First-principles data

CuAl2Sn2P5 in P3m1 by r²SCAN+rVV10 → density 3.99 g/cm³, energy above competing phases 103 meV/atom, cohesive energy 3.89 eV/atom, states at Fermi level 0.27 per eV per atom
Al3P2N in P-4m2 by PET-MAD-S 1.6 (machine-learned potential) → bulk modulus 114 GPa
Cu2GaAlSe4 in I-4 by r²SCAN with the gap of HSE06, with independent particles → film's extinction coefficient k at 193 nm 1.55, film's refractive index n at 193 nm 2.51
Ruddlesden-Popper Ba2ZrO4, under 12 GPa by SOGGA → volume 15 Å³ per atom; vs observed: Ba2ZrO4 (I4/mmm) at ambient pressure: volume 17.16 Å³/atom (diffraction)